DFT results

Hf₂SnP (P6₃/mmc)
functional: r2SCAN, harmonic
lowest zone-center optical phonon frequency from r2SCAN (imaginary modes shown as negative): 61 1/cm
r2SCAN wavenumber of the highest optical mode at Γ excluding the non-analytical term: 382 1/cm
ω_min at cell-doubling q-points (r2SCAN, negative if imaginary): 36 1/cm
r2SCAN most negative phonon frequency (0 if no imaginary modes): 0 1/cm
maximum phonon frequency (r2SCAN): 402 1/cm
phonon DOS centroid (r2SCAN): 176 1/cm

Ca₄In₃Ga (P4/mmm)
functional: r²SCAN
volume: 27.3 Å3/atom

La₂Pt₃Al₄Sn (P4̄m2)
functional: r²SCAN
minimum Pt–Al interatomic distance: 2.45 Å
minimum Al–Sn interatomic distance: 2.69 Å
minimum La–Al interatomic distance: 3.31 Å

Sc₂FeCu (P4/mmm)
functional: r²SCAN
crystallographic density Dx: 5.17 g/cm3

SmRu₂B₂ (Fddd), (101) surface
functional: r²SCAN
work function φ: 3.73 eV

Sr₃Mn₂RuO₉ (P3̄m1)
functional: r2SCAN+U
heat of formation: -2.42 eV/atom

Gd2Sn2O7 (C2/m)
functional: HSE06
calculated energy band gap: 4.22 eV
lab value: Gd2Sn2O7 (Fd-3m): band gap 4.9 eV (experimental value quoted from Pei et al.)

Fe₇Si₂ (P3̄m1), u: 6.2, double counting: fixed, bands: pbesol, kelvin: 600
functional: PBEsol+DMFT at 600 K with U = 6.2 eV and a fixed double counting
magnetic-ion share of the DMFT DOS at the gap edge where that share is smaller (0 if gapless or if a wide band sets the gap): 0.00 %

Ag₈Au₃ (C2/m)
functional: r²SCAN
incompressibility: 116 GPa

cubic SiC₂N₄(110)/monoclinic Ga₂Se₃(010) interface
functional: r2SCAN+rVV10
interface separation energy: 0.51 J/m^2
minimum distance across the interface d_min: 1.86 Å
interface dipole potential step ΔV: 0.33 eV

BaGa₂O₄ (Cc), at 600 kelvin
functional: r²SCAN
ω at 50% κph accumulation (100 nm grains): 48 1/cm
ω at 90% κph accumulation (100 nm grains): 243 1/cm

SrAuIn₂Ge (I4mm)
functional: PBEsol + SOC
electron-phonon resistivity at 300 K: 19.0 micro-ohm cm

EuRh3C (Pm-3m)
functional: r²SCAN
absorptive part of the interband relative permittivity at 0.5 eV: 12
absorptive part of the interband relative permittivity at 0.75 eV: 14
absorptive part of the interband relative permittivity at 1 eV: 20
absorptive part of the interband relative permittivity at 1.25 eV: 25
absorptive part of the interband relative permittivity at 1.5 eV: 27
absorptive part of the interband relative permittivity at 2 eV: 25

Sc₂MnPt₃Si₄ (P4̄m2)
functional: r²SCAN
calculated electronic band gap Eg with SOC included: 0.00 eV

CrTaTe₄ (C2/m)
functional: r2SCAN+rVV10
E_exf: 20.8 meV/Å²
energy of exfoliation: 85 meV per atom
monolayer DOS at EF: 0.10 per eV per atom
energy overlap between the valence and conduction bands of a single layer: 0.25 eV
Φ_monolayer: 4.79 eV

RbTlO (C2/m)
functional: HSE06
calculated minimum direct band gap: 2.60 eV